Simulation summary

Task: estimate the a hybrid's calculation of manganese's light (HSE06 ΔSCF on r2SCAN+U's structure, scaled to measurement) result for MgCdSeS (P3m1, no. 156).
Answer: Mn²⁺ photoluminescence (PL) energy 2.233 eV

Task: estimate the a hybrid's calculation of manganese's light (HSE06 ΔSCF on r2SCAN+U's structure, scaled to measurement) result for AgZn₃InS₅ (P1, no. 1).
Answer: Mn²⁺ photoluminescence (PL) energy 2.018 eV

Q: What does a hybrid's calculation of manganese's light (HSE06 ΔSCF on r2SCAN+U's structure, scaled to measurement) give for ilmenite-type ZnGeO3 (R-3)?
A: The Mn²⁺ photoluminescence (PL) energy is 1.913 eV.

Q: What does a hybrid's calculation of manganese's light (HSE06 ΔSCF on r2SCAN+U's structure, scaled to measurement) give for SrMgB₂O₅ (P2₁/c, no. 14)?
A: The Mn²⁺ photoluminescence (PL) energy is 1.98 eV.

Q: What does a hybrid's calculation of manganese's light (HSE06 ΔSCF on r2SCAN+U's structure, scaled to measurement) give for Ca₄ZrTi₃Si₄O₂₀ (P-1, no. 2)?
A: The Mn²⁺ photoluminescence (PL) energy is 1.937 eV.

Q: What does a hybrid's calculation of manganese's light (HSE06 ΔSCF on r2SCAN+U's structure, scaled to measurement) give for dolomite CaMg(CO3)2 (R-3) (ion: Mn2+, site: Ca)?
A: The Mn²⁺ photoluminescence (PL) energy is 2.174 eV.

Q: What does a hybrid's calculation of manganese's light (HSE06 ΔSCF on r2SCAN+U's structure, scaled to measurement) give for CaTeO₃ (P2₁, no. 4)?
A: The Mn²⁺ photoluminescence (PL) energy is 1.621 eV.